Q: What does r2SCAN, harmonic give for KAu3Cd4 (P4/mmm)?
A: The vibrational entropy S_vib at 298 K (r2SCAN) is 396.8 J/(mol K), the highest optical phonon frequency at the Gamma point calculated with r2SCAN without LO/TO splitting is 136 cm⁻¹, the max. imag. phonon freq. (r2SCAN, listed as negative, 0 if none) is 0 cm⁻¹, the min ω_opt(Γ) (r2SCAN, < 0 if imaginary) is 38 cm⁻¹, the r2SCAN phonon frequency averaged over all modes is 87 cm⁻¹ and the phonon zero-point energy computed with the r2SCAN functional is 16.2 meV per atom.

Task: estimate the harmonic phonons (r2SCAN, with PBEsol+U's Born charges) result for Li2VHO2 (P-3m1).
Answer: vibrational entropy S_vib at 298 K (r2SCAN) 82.2 J/(mol K), harmonic vibrational heat capacity at 298 K calculated with r2SCAN 102.6 J/(mol K), highest optical phonon frequency at the Gamma point calculated with r2SCAN without LO/TO splitting 1008 cm⁻¹, max. imag. phonon freq. (r2SCAN, listed as negative, 0 if none) 0 cm⁻¹, min ω_opt(Γ) (r2SCAN, < 0 if imaginary) 198 cm⁻¹ and r2SCAN phonon frequency averaged over all modes 451 cm⁻¹

Q: What does r2SCAN, harmonic give for CeNiAl (P-62m)?
A: The vibrational entropy S_vib at 298 K (r2SCAN) is 102.6 J/(mol K), the highest optical phonon frequency at the Gamma point calculated with r2SCAN without LO/TO splitting is 343 cm⁻¹, the max. imag. phonon freq. (r2SCAN, listed as negative, 0 if none) is 0 cm⁻¹, the min ω_opt(Γ) (r2SCAN, < 0 if imaginary) is 93 cm⁻¹, the r2SCAN phonon frequency averaged over all modes is 167 cm⁻¹ and the phonon zero-point energy computed with the r2SCAN functional is 31.0 meV per atom.

Q: What does r2SCAN, harmonic give for Li5Sr2Mg2O2F9 (P4mm)?
A: The vibrational entropy S_vib at 298 K (r2SCAN) is 402 J/(mol K), the highest optical phonon frequency at the Gamma point calculated with r2SCAN without LO/TO splitting is 682 cm⁻¹, the min ω_opt(Γ) (r2SCAN, < 0 if imaginary) is 23 cm⁻¹, the phonon zero-point energy computed with the r2SCAN functional is 57.0 meV per atom, the maximum phonon wavenumber at the r2SCAN level is 741 cm⁻¹ and the lowest r2SCAN vibrational frequency among modes that double the unit cell (negative for an imaginary mode) is 12 cm⁻¹.

Task: estimate the r2SCAN, harmonic result for Ni7PdGe8 (P-1).
Answer: vibrational entropy S_vib at 298 K (r2SCAN) 501 J/(mol K), highest optical phonon frequency at the Gamma point calculated with r2SCAN without LO/TO splitting 278 cm⁻¹, max. imag. phonon freq. (r2SCAN, listed as negative, 0 if none) 0 cm⁻¹, min ω_opt(Γ) (r2SCAN, < 0 if imaginary) 83 cm⁻¹, r2SCAN phonon frequency averaged over all modes 178 cm⁻¹ and phonon zero-point energy computed with the r2SCAN functional 33.1 meV per atom

Q: What does r2SCAN, harmonic give for MgZn4Se5 (P3m1)?
A: The vibrational entropy S_vib at 298 K (r2SCAN) is 357 J/(mol K), the highest optical phonon frequency at the Gamma point calculated with r2SCAN without LO/TO splitting is 341 cm⁻¹, the min ω_opt(Γ) (r2SCAN, < 0 if imaginary) is 20 cm⁻¹, the r2SCAN phonon frequency averaged over all modes is 161 cm⁻¹, the phonon zero-point energy computed with the r2SCAN functional is 29.9 meV per atom and the r2SCAN phonon cutoff frequency ω_max is 341 cm⁻¹.

Q: What does r2SCAN, harmonic give for NaTl2ScF6 (Fm-3m)?
A: The vibrational entropy S_vib at 298 K (r2SCAN) is 363 J/(mol K), the highest optical phonon frequency at the Gamma point calculated with r2SCAN without LO/TO splitting is 510 cm⁻¹, the max. imag. phonon freq. (r2SCAN, listed as negative, 0 if none) is 0 cm⁻¹, the min ω_opt(Γ) (r2SCAN, < 0 if imaginary) is 41 cm⁻¹, the r2SCAN phonon frequency averaged over all modes is 196 cm⁻¹ and the phonon zero-point energy computed with the r2SCAN functional is 36.5 meV per atom.

Q: What does harmonic phonons (r2SCAN, with PBEsol+U's Born charges) give for CaNi2O4 (Pbcm)?
A: The vibrational entropy S_vib at 298 K (r2SCAN) is 117.6 J/(mol K), the harmonic vibrational heat capacity at 298 K calculated with r2SCAN is 132.3 J/(mol K), the highest optical phonon frequency at the Gamma point calculated with r2SCAN without LO/TO splitting is 652 cm⁻¹, the max. imag. phonon freq. (r2SCAN, listed as negative, 0 if none) is 0 cm⁻¹, the min ω_opt(Γ) (r2SCAN, < 0 if imaginary) is 100 cm⁻¹ and the r2SCAN phonon frequency averaged over all modes is 371 cm⁻¹.

Q: What does r2SCAN, harmonic give for DyPt8P2 (C2/m)?
A: The vibrational entropy S_vib at 298 K (r2SCAN) is 434 J/(mol K), the highest optical phonon frequency at the Gamma point calculated with r2SCAN without LO/TO splitting is 469 cm⁻¹, the max. imag. phonon freq. (r2SCAN, listed as negative, 0 if none) is 0 cm⁻¹, the min ω_opt(Γ) (r2SCAN, < 0 if imaginary) is 55 cm⁻¹, the r2SCAN phonon frequency averaged over all modes is 151 cm⁻¹ and the phonon zero-point energy computed with the r2SCAN functional is 28.1 meV per atom.

Q: What does r2SCAN, harmonic give for Mg3ZnSe4 (P-43m)?
A: The vibrational entropy S_vib at 298 K (r2SCAN) is 265.6 J/(mol K), the highest optical phonon frequency at the Gamma point calculated with r2SCAN without LO/TO splitting is 310 cm⁻¹, the max. imag. phonon freq. (r2SCAN, listed as negative, 0 if none) is 0 cm⁻¹, the min ω_opt(Γ) (r2SCAN, < 0 if imaginary) is 79 cm⁻¹, the r2SCAN phonon frequency averaged over all modes is 182 cm⁻¹ and the phonon zero-point energy computed with the r2SCAN functional is 33.8 meV per atom.

Task: estimate the r2SCAN, harmonic result for Y3ZnN (Pnma).
Answer: vibrational entropy S_vib at 298 K (r2SCAN) 161.5 J/(mol K), highest optical phonon frequency at the Gamma point calculated with r2SCAN without LO/TO splitting 448 cm⁻¹, max. imag. phonon freq. (r2SCAN, listed as negative, 0 if none) 0 cm⁻¹, min ω_opt(Γ) (r2SCAN, < 0 if imaginary) 21 cm⁻¹, r2SCAN phonon frequency averaged over all modes 191 cm⁻¹ and phonon zero-point energy computed with the r2SCAN functional 35.5 meV per atom

Q: What does r2SCAN, harmonic give for calcium-ferrite-type CaGa2O4 (Pnma)?
A: The vibrational entropy S_vib at 298 K (r2SCAN) is 119.7 J/(mol K), the highest optical phonon frequency at the Gamma point calculated with r2SCAN without LO/TO splitting is 679 cm⁻¹, the max. imag. phonon freq. (r2SCAN, listed as negative, 0 if none) is 0 cm⁻¹, the min ω_opt(Γ) (r2SCAN, < 0 if imaginary) is 98 cm⁻¹, the r2SCAN phonon frequency averaged over all modes is 360 cm⁻¹ and the phonon zero-point energy computed with the r2SCAN functional is 67.0 meV per atom.

Task: estimate the r2SCAN, harmonic result for La2Au3In5 (Cmc21).
Answer: vibrational entropy S_vib at 298 K (r2SCAN) 474 J/(mol K), highest optical phonon frequency at the Gamma point calculated with r2SCAN without LO/TO splitting 156 cm⁻¹, max. imag. phonon freq. (r2SCAN, listed as negative, 0 if none) 0 cm⁻¹, min ω_opt(Γ) (r2SCAN, < 0 if imaginary) 32 cm⁻¹, r2SCAN phonon frequency averaged over all modes 94 cm⁻¹ and phonon zero-point energy computed with the r2SCAN functional 17.5 meV per atom

Q: What does r2SCAN, harmonic give for Mn10Ge3Si3 (P-62m)?
A: The vibrational entropy S_vib at 298 K (r2SCAN) is 434 J/(mol K), the highest optical phonon frequency at the Gamma point calculated with r2SCAN without LO/TO splitting is 403 cm⁻¹, the max. imag. phonon freq. (r2SCAN, listed as negative, 0 if none) is 0 cm⁻¹, the min ω_opt(Γ) (r2SCAN, < 0 if imaginary) is 84 cm⁻¹, the r2SCAN phonon frequency averaged over all modes is 219 cm⁻¹ and the phonon zero-point energy computed with the r2SCAN functional is 40.7 meV per atom.

Q: What does r2SCAN, harmonic give for Mn4N3 (I4/mmm)?
A: The vibrational entropy S_vib at 298 K (r2SCAN) is 142.1 J/(mol K), the highest optical phonon frequency at the Gamma point calculated with r2SCAN without LO/TO splitting is 622 cm⁻¹, the max. imag. phonon freq. (r2SCAN, listed as negative, 0 if none) is 0 cm⁻¹, the min ω_opt(Γ) (r2SCAN, < 0 if imaginary) is 163 cm⁻¹, the r2SCAN phonon frequency averaged over all modes is 312 cm⁻¹ and the phonon zero-point energy computed with the r2SCAN functional is 58.0 meV per atom.

Q: What does r2SCAN, harmonic give for NiPd2Te2 (Ibam)?
A: The vibrational entropy S_vib at 298 K (r2SCAN) is 205.5 J/(mol K), the highest optical phonon frequency at the Gamma point calculated with r2SCAN without LO/TO splitting is 261 cm⁻¹, the max. imag. phonon freq. (r2SCAN, listed as negative, 0 if none) is 0 cm⁻¹, the min ω_opt(Γ) (r2SCAN, < 0 if imaginary) is 62 cm⁻¹, the r2SCAN phonon frequency averaged over all modes is 123 cm⁻¹ and the phonon zero-point energy computed with the r2SCAN functional is 22.9 meV per atom.

Q: What does r2SCAN, harmonic give for LiNi4Zn8 (I4/mmm)?
A: The vibrational entropy S_vib at 298 K (r2SCAN) is 430 J/(mol K), the highest optical phonon frequency at the Gamma point calculated with r2SCAN without LO/TO splitting is 323 cm⁻¹, the max. imag. phonon freq. (r2SCAN, listed as negative, 0 if none) is 0 cm⁻¹, the min ω_opt(Γ) (r2SCAN, < 0 if imaginary) is 71 cm⁻¹, the r2SCAN phonon frequency averaged over all modes is 171 cm⁻¹ and the phonon zero-point energy computed with the r2SCAN functional is 31.8 meV per atom.

Task: estimate the r2SCAN, harmonic result for ThCu2As2 (Pnma).
Answer: vibrational entropy S_vib at 298 K (r2SCAN) 186.5 J/(mol K), highest optical phonon frequency at the Gamma point calculated with r2SCAN without LO/TO splitting 243 cm⁻¹, max. imag. phonon freq. (r2SCAN, listed as negative, 0 if none) 0 cm⁻¹, min ω_opt(Γ) (r2SCAN, < 0 if imaginary) 30 cm⁻¹, r2SCAN phonon frequency averaged over all modes 144 cm⁻¹ and phonon zero-point energy computed with the r2SCAN functional 26.8 meV per atom

Task: estimate the harmonic phonons (r2SCAN, with PBEsol+U's Born charges) result for Ni3TeO6 (R3).
Answer: vibrational entropy S_vib at 298 K (r2SCAN) 172 J/(mol K), harmonic vibrational heat capacity at 298 K calculated with r2SCAN 189 J/(mol K), highest optical phonon frequency at the Gamma point calculated with r2SCAN without LO/TO splitting 645 cm⁻¹, max. imag. phonon freq. (r2SCAN, listed as negative, 0 if none) 0 cm⁻¹, min ω_opt(Γ) (r2SCAN, < 0 if imaginary) 174 cm⁻¹ and r2SCAN phonon frequency averaged over all modes 370 cm⁻¹
Measurements on Ni3TeO6 (R3) find a highest zone-centre phonon of 693 cm⁻¹ (single crystal, 4 K, polarized Raman).

Task: estimate the r2SCAN, harmonic result for Nd2Pt8Si (Amm2).
Answer: vibrational entropy S_vib at 298 K (r2SCAN) 446 J/(mol K), highest optical phonon frequency at the Gamma point calculated with r2SCAN without LO/TO splitting 470 cm⁻¹, max. imag. phonon freq. (r2SCAN, listed as negative, 0 if none) 0 cm⁻¹, min ω_opt(Γ) (r2SCAN, < 0 if imaginary) 36 cm⁻¹, r2SCAN phonon frequency averaged over all modes 135 cm⁻¹ and phonon zero-point energy computed with the r2SCAN functional 25.2 meV per atom

Task: estimate the r2SCAN, harmonic result for Ti2Fe2Ir2ZnSi (P4mm).
Answer: vibrational entropy S_vib at 298 K (r2SCAN) 204.0 J/(mol K), highest optical phonon frequency at the Gamma point calculated with r2SCAN without LO/TO splitting 416 cm⁻¹, max. imag. phonon freq. (r2SCAN, listed as negative, 0 if none) 0 cm⁻¹, min ω_opt(Γ) (r2SCAN, < 0 if imaginary) 146 cm⁻¹, r2SCAN phonon frequency averaged over all modes 231 cm⁻¹ and phonon zero-point energy computed with the r2SCAN functional 42.9 meV per atom

Q: What does r2SCAN, harmonic give for ScTaGe (P4/nmm)?
A: The vibrational entropy S_vib at 298 K (r2SCAN) is 95.4 J/(mol K), the highest optical phonon frequency at the Gamma point calculated with r2SCAN without LO/TO splitting is 238 cm⁻¹, the max. imag. phonon freq. (r2SCAN, listed as negative, 0 if none) is 0 cm⁻¹, the min ω_opt(Γ) (r2SCAN, < 0 if imaginary) is 127 cm⁻¹, the r2SCAN phonon frequency averaged over all modes is 173 cm⁻¹ and the phonon zero-point energy computed with the r2SCAN functional is 32.2 meV per atom.

Q: What does r2SCAN, harmonic give for TiNi6Zn (P4/mmm)?
A: The vibrational entropy S_vib at 298 K (r2SCAN) is 220.8 J/(mol K), the highest optical phonon frequency at the Gamma point calculated with r2SCAN without LO/TO splitting is 288 cm⁻¹, the max. imag. phonon freq. (r2SCAN, listed as negative, 0 if none) is 0 cm⁻¹, the min ω_opt(Γ) (r2SCAN, < 0 if imaginary) is 140 cm⁻¹, the r2SCAN phonon frequency averaged over all modes is 203 cm⁻¹ and the phonon zero-point energy computed with the r2SCAN functional is 37.8 meV per atom.

Task: estimate the r2SCAN, harmonic result for HfZr3C2 (P-3m1).
Answer: vibrational entropy S_vib at 298 K (r2SCAN) 145.2 J/(mol K), highest optical phonon frequency at the Gamma point calculated with r2SCAN without LO/TO splitting 570 cm⁻¹, max. imag. phonon freq. (r2SCAN, listed as negative, 0 if none) 0 cm⁻¹, min ω_opt(Γ) (r2SCAN, < 0 if imaginary) 131 cm⁻¹, r2SCAN phonon frequency averaged over all modes 289 cm⁻¹ and phonon zero-point energy computed with the r2SCAN functional 53.7 meV per atom